Calculations on thio-LISICON Li4GeS4 (on the r2SCAN structure) with GLLB-SC yield a computed band gap of 4.39 eV. Experimentally, it has a band gap of 4.13 eV (orthorhombic).

Calculations on Mn2La2O3Se2 (#139) with r²SCAN yield a vibrational free energy F_vib at T = 50 K of 38 meV/atom, a vibrational free energy F_vib at T = 100 K of 35 meV/atom, a vibrational free energy F_vib at T = 200 K of 17 meV/atom, a vibrational free energy F_vib at T = 298 K of -11 meV/atom, a vibrational free energy F_vib at T = 600 K of -137 meV/atom and a vibrational free energy F_vib at T = 1000 K of -362 meV/atom.

Calculations on SrN2O6 (#43) with r²SCAN yield a band gap Eg neglecting spin-orbit coupling (r2SCAN) of 3.92 eV.

Calculations on Cd2PdBr8 (C2/m) with r2SCAN+rVV10 yield an energy above the convex hull of 74 meV/atom, a cohesion energy of 2.35 eV atom⁻¹ and a D_calc of 4.88 g cm⁻³.

Calculations on YPd2ZnGa2 (P-3m1) with r²SCAN yield a bulk modulus B of 106 GPa.

With r²SCAN, we obtain for SnMgP2 (#122) (at 600 K) a phonon frequency below which 50% of the heat is carried for a grain size of 100 nm of 61 cm^-1 and a phonon frequency below which 90% of the heat is carried for a grain size of 100 nm of 155 cm^-1.

Calculations on ErCsP2O7 (#14) with r²SCAN yield a cesium 5p occupation number per atom of 6.0, a centroid of the occupied Cs 5p PDOS (E_VBM = 0) of -5.99 eV, an erbium 5d occupation number per atom of 1.2, a centroid of the occupied Er 5d PDOS (E_VBM = 0) of -3.43 eV, a phosphorus 3p occupation number per atom of 1.1 and a centroid of the occupied P 3p PDOS (E_VBM = 0) of -4.96 eV.

Calculations on Ga4Pt3PdY2 (#115) with r²SCAN yield a dNN(Pt–Ga) of 2.44 Å, a dNN(Pd–Ga) of 2.51 Å and a dNN(Y–Pt) of 3.13 Å.

With r2SCAN+U, we obtain for GaMnSr2O5 (#46) an electric field gradient (EFG) Vzz at strontium nuclei of -4.08 ×10²¹ V/m², an EFG asymmetry parameter η at the Sr site of 0.71, a Sr quadrupolar coupling magnitude of 30.1 MHz, a highest NQR transition frequency for Sr of 4.80 MHz, an electric field gradient (EFG) Vzz at manganese nuclei of -0.73 ×10²¹ V/m² and an EFG asymmetry parameter η at the Mn site of 0.07.

With Boltzmann equation in the hybrid HSE06, we obtain for ordered Hg0.2Cd0.8S (#160) a HSE06 BTE fraction of phonon thermal conductivity arising from intermode tunneling at room temperature of 2.80 %, a ratio of largest to smallest principal lattice thermal conductivity at room temperature from the phonon Boltzmann equation at the HSE06 level of 2.04, a smallest eigenvalue of κ_lat (HSE06, phonon BTE, T = 300 K) of 2.52 W/mK, a mean phonon Γ/ω (HSE06, 300 K) of 1.7 % and a mean phonon thermal conductivity at room temperature from Boltzmann transport with the HSE06 hybrid functional of 4.26 W/mK.

With PET-OMat-S (machine-learned potential), we obtain for Zn2CuMgSe4 (#121) (-2% uniaxial strain along [100]) a volume of 23.6 Å^3/atom.

Calculations on BiSrF5 (#15) with r²SCAN yield a pressure coefficient of the band gap dE_g/dP of 12.5 meV/GPa, a computed volume deformation potential of the band gap aV of -0.92 eV, a computed hydrostatic deformation potential of the lowest direct gap (dE/d ln V) of -0.92 eV and a B of 73.0 GPa.

Calculations on MoW2S4Se2 (#187) with rVV10 yield a formation enthalpy of -0.78 eV atom⁻¹.

Calculations on Y/HfO2 with r²SCAN (remark: a learned potential made the glass; this method failed a lab check: effective work function on HfO₂) yield a gate electrode EWF of 3.307 eV.

Calculations on AuLa2Ca (#63) with r²SCAN yield a bare Drude plasma energy of 2.36 eV, a smallest principal Drude plasma energy ħω_p of 1.77 eV, a lowest-energy plasmon of 10.96 eV, a LSPR quality factor −ε′/ε″ (λ = 633 nm) of 0.56, an αs (opaque sample) of 38 % and a visible light transmission (VLT) through a 10 nm film of 33 %.

With r²SCAN, we obtain for TiSrO3 (#11) an electron effective mass m* of 7.30 m₀. As measured, TiSrO3 (Pm-3m) has an electron mass of 1.8 mₑ (roughly, a density-of-states mass, at light doping, below 9 K, from the electronic specific heat, on Nb-doped single crystals).

With r2SCAN+U, we obtain for α-Cr2CaO4 (at 600 K) a median phonon mean free path for heat conduction of 25 nm, a thermal-conductivity-weighted median phonon group velocity of 4.5 km s⁻¹ and a median relaxation time of heat-carrying phonons of 4.8 ps.

Calculations on substitutional Sc on the Hf site adjacent to substitutional Sr on the Hf site (Sc_Hf–Sr_Hf) in ferroelectric orthorhombic HfO2 with PBE0 yield a pairing energy (Sc_Hf[0] + Sr_Hf[0] -> (Sc_Hf-Sr_Hf)[0], energy cost of separating the pair) of 0.68 eV, a pairing energy (Sc_Hf[-] + Sr_Hf[0] -> (Sc_Hf-Sr_Hf)[-], energy cost of separating the pair) of 0.58 eV and a pairing energy (Sc_Hf[-] + Sr_Hf[2-] -> (Sc_Hf-Sr_Hf)[3-], energy cost of separating the pair) of -0.29 eV.

With optB86b-vdW, we obtain for trigonal BaSi2 (P-3m1) a total magnetic moment per atom of 0.00 Bohr magnetons per atom.

With r2SCAN+rVV10, we obtain for a-Ge0.26As0.17Sb0.13Se0.44 (remark: a learned potential made the glass) an average Born dynamical charge of arsenic of -0.17 e, an average Born dynamical charge of germanium of 2.15 e, an average Born dynamical charge of antimony of 2.05 e and an average Born dynamical charge of selenium of -1.82 e.

Calculations on Ca2MnPt4Ga3 (P-4m2) with r²SCAN yield an elastic stiffness C11 of 145 GPa, an elastic stiffness C12 of 91.9 GPa, an elastic stiffness C13 of 99.0 GPa, an elastic stiffness C33 of 177 GPa, an elastic stiffness C44 of 38.9 GPa and an elastic stiffness C66 of 50.7 GPa.

Calculations on the (100) face of NiVP (#62) (terminated by V over Ni) with r²SCAN yield a V surface-atom displacement along the outward normal, referenced to the slab center of -0.32 Å.

Calculations on ScTiCu4ZnGa (P4/mmm) with r²SCAN yield a dNN(Cu–Ga) of 2.57 Å, a dNN(Ti–Cu) of 2.57 Å, a dNN(Cu–Zn) of 2.66 Å and a dNN(Sc–Cu) of 2.66 Å.

With r²SCAN, we obtain for Hf2Ni2Cu (P4/mbm) a Ni–Ni nearest-neighbor distance of 2.44 Å, a dNN(Hf–Ni) of 2.52 Å and a dNN(Ni–Cu) of 2.70 Å.

Calculations on Ag vacancy in Ag2PSe3 (P212121) (site 4a at 0.23 0.29 0.37) with HSE06 (remark: From another starting structure this defect rearranged the whole cell, so a lower form exists, its energies are upper limits, and its levels may be wrong) yield a transition level ε(0/-) measured from the VBM of 0.11 eV and a transition level ε(0/-) measured down from the CBM of 1.76 eV.

Calculations on the (111) face of CsCl-type CdPr (terminated by Pr over Cd) with r²SCAN yield a WF of 2.48 eV.

With r²SCAN, we obtain for AuSr2 (#62) an abs. cross section per particle volume (small sphere in water, 400–700 nm) of 53 μm²/μm³ and an abs. cross section per particle volume (small sphere in water, 700–1350 nm) of 6.8 μm²/μm³.

Calculations on TaV2Mn (Immm) with r²SCAN yield a formation enthalpy of -0.07 eV atom⁻¹.

With r²SCAN, we obtain for Sn3ZnBa2 (#25) a λ_dip (reflectance) of 470 nm and a reflectivity at the bottom of the spectral dip of 39 %.

With r²SCAN, we obtain for monoclinic YLiO2 (at 300 K) a phonon frequency below which 50% of the heat is carried for a grain size of 100 nm of 92 cm^-1 and a phonon frequency below which 90% of the heat is carried for a grain size of 100 nm of 269 cm^-1.

Calculations on Zn4Cd2S2TeSe3 (#8) (+2% uniaxial strain along [001]) with HSE06 yield a longest Se bond length in the first coordination shell of 2.689 Å and an average transverse strain of -0.598 %.

Calculations on BiAlO2S (P4mm) with HISS yield a frequency of the lowest Γ-point optical mode (negative values denote imaginary frequencies) of 120.3 cm^-1.